DFT (r2SCAN) predicts that Ba3Sn2O7 in I4/mmm has a heat of formation of -2.6 eV atom⁻¹. DFT (PBEsol) gives TiMoN in I4_1md a density of 7.391 g/cm^3, an average nearest-neighbor distance of 2.036 angstrom, a cell parameter a of 4.186 angstrom, a unit cell dimension c of 8.092 angstrom and an average nearest-neighbor distance at the 3-coordinate Ti site of 2.071 angstrom. DFT (r2SCAN) gives a (101)-oriented Th2CN surface in I4_1/amd an E_surf of 1.3 J m⁻². DFT (r2SCAN) gives SrCd in Pm-3m a volume per atom of 33 A^3/atom. As measured, it has a volume of 32.07 Å³/atom (diffraction). DFT (r2SCAN) predicts that MgPd2Sn in Fm-3m has a density of 8.85 g/cm^3, a signed distance to the hull of all other phases (positive above) of -19 meV/atom, a crystal binding energy relative to isolated atoms of 3.96 eV atom⁻¹ and an electronic density of states at the Fermi level N(E_F) of 0.33 per eV per atom. r2SCAN+rVV10 gives barium cadmium pyrophosphate (BaCdP2O7) in P-1 a total magnetic moment per atom of 0.0 μB per atom. DFT (r2SCAN) predicts that palladium diantimonide (PdSb2) in Pnnm has a total magnetic moment per atom of 0.0 μB per atom. DFT (r2SCAN) gives Th2USb2As3 in P4/nmm a density of 9.10 g/cm^3, a signed distance to the hull of all other phases (positive above) of 28 meV/atom, a crystal binding energy relative to isolated atoms of 5.02 eV atom⁻¹ and an electronic density of states at the Fermi level N(E_F) of 0.24 per eV per atom. r2SCAN+rVV10 with independent particles and r2SCAN+rVV10's gap, where absorption reaches 1 per μm predicts that lithium metavanadate (LiVO3) in R3c (gap: own, wavelength: 589, thickness: 500) (remark: by direct transitions alone, 0.28 eV above the indirect gap) has an E(α = 1 μm⁻¹) of 2.98 eV. r2SCAN+rVV10 predicts that CsGeTaS5 in P1 has a heat of formation of -1.0 eV atom⁻¹. DFT-LDA predicts that rh-indium oxide has a heat of formation of -1.9 eV atom⁻¹. Measurements on it find a formation enthalpy of -925.92 kJ/mol (α, 298 K). DFT (r2SCAN) predicts that nickel monoboride (NiB) in Cmcm has a density of 7.31 g/cm^3, a signed distance to the hull of all other phases (positive above) of 2 meV/atom, a crystal binding energy relative to isolated atoms of 5.67 eV atom⁻¹ and an electronic density of states at the Fermi level N(E_F) of 0.26 per eV per atom. As measured, it has a density of 7.13 g/cm³ (CrB type). DFT (PBEsol) predicts that ordered W0.875Mo0.125 in P-4m2 has a near-Fermi-level density of states (DOS, window half-width ≈ 0.2 eV) of 0.330 states/eV per atom. DFT (PBEsol) predicts that GaSbAl2N2As2 in P3m1 (2/2 superlattice) has a volume per atom of 19 A^3/atom. DFT (r2SCAN) predicts that Ti2MnFeCo4 in P4/mmm (non-spin-polarized) has a density of 8.16 g/cm^3, a crystal binding energy relative to isolated atoms of 4.39 eV atom⁻¹ and an electronic density of states at the Fermi level N(E_F) of 1.337 per eV per atom. vdW-DF-cx gives SrSnS2 in Pm a heat of formation of -1.4 eV atom⁻¹. WC gives ZrTi2C3 in P-3m1 a volume per atom of 11 A^3/atom. r2SCAN+rVV10 gives CaRhP in P6_3/mmc a heat of formation of -1.1 eV atom⁻¹. DFT (PBEsol) predicts that beryllium molybdate (BeMoO4) in F-43m has a heat of formation of -2.3 eV atom⁻¹. DFT (PBEsol) gives a neutral N-on-Ga antisite in InGaN2 in P-4m2 (32-atom cell) an average outward displacement of the defect's nearest neighbors of 0.119 angstrom and a displacement d_max of the most displaced host atom of 0.378 angstrom. DFT (r2SCAN) gives Cd2Pb3 in I4/mmm a pressure coefficient of the highest zone-center phonon frequency of 5.25 cm⁻¹ per GPa, a −∂ln ω/∂ln V of the highest-frequency phonon at Γ of 2.53, a pressure coefficient of the highest-frequency Raman mode of 5.25 cm⁻¹ per GPa, a smallest zone-centre mode Grüneisen parameter γ_i (ω > 50 cm⁻¹) of 2.53, a bulk modulus under hydrostatic pressure of 47 GPa and an ω_max(Γ) without LO-TO splitting of 98 1/cm. DFT (r2SCAN) gives RaPb2P2 in R-3m a density of 7.35 g/cm^3, a signed distance to the hull of all other phases (positive above) of -18 meV/atom and a crystal binding energy relative to isolated atoms of 3.34 eV atom⁻¹. r2SCAN+rVV10 gives MnWCl7 in P42/mmc a maximum on-site magnetic moment of 4.29 μ_B, a saturation magnetic polarisation J_s of 0.00 T and an energy advantage of parallel spin alignment over the best alternative arrangement of -7 meV per magnetic atom. PBE+D3(BJ) gives a 2D form of ordered In0.5Ga0.5Se in R3m (4 monolayers) an energy of cleavage of 0.3 J m⁻². DFT (r2SCAN) gives cubic perovskite potassium vanadium trifluoride a density of 3.47 g/cm^3, a signed distance to the hull of all other phases (positive above) of -31 meV/atom and a crystal binding energy relative to isolated atoms of 4.73 eV atom⁻¹. DFT (r2SCAN) gives BaSrCaSeO6 in F-43m a calculated Kane energy at the minimum direct band gap of 0.00 eV. DFT (r2SCAN) predicts that antifluorite sodium oxide has a density of 2.48 g/cm^3, a signed distance to the hull of all other phases (positive above) of -383 meV/atom and a crystal binding energy relative to isolated atoms of 3.02 eV atom⁻¹. As measured, it has a density of 2.39 g/cm³ (fluorite, X-ray) and a cohesive energy of 3.03 eV per atom (heats of formation). DFT (PBE) predicts that LiBeB2N3 in Cm has a density of 1.91 g/cm^3, a signed distance to the hull of all other phases (positive above) of 13 meV/atom and a crystal binding energy relative to isolated atoms of 5.89 eV atom⁻¹. r2SCAN0 predicts that Cs2KYCl6 in Fm-3m has a total magnetic moment per atom of 0.0 μB per atom. DFT (r2SCAN) gives hcp gallium a density of 6.44 g/cm^3, a crystal binding energy relative to isolated atoms of 2.68 eV atom⁻¹ and an electronic density of states at the Fermi level N(E_F) of 0.38 per eV per atom. Experiment gives Ga (Cmce) a cohesive energy of 277 kJ/mol (atomisation enthalpy). Experiment gives Ga (complex, Cmce) a density of 5.91 g/cm³ (298 K). PBE+D3(BJ) predicts that a 2D form of FeTaSe4 in Cm (4 monolayers) (remark: doubtful) has an energy of cleavage of 0.5 J m⁻². DFT (PBEsol) predicts that α-LiFeO2-type lithium indium oxide (ε_biax = -1% in the (001) plane) (remark: without LO-TO splitting) has a top zone-centre optical mode of 572 1/cm.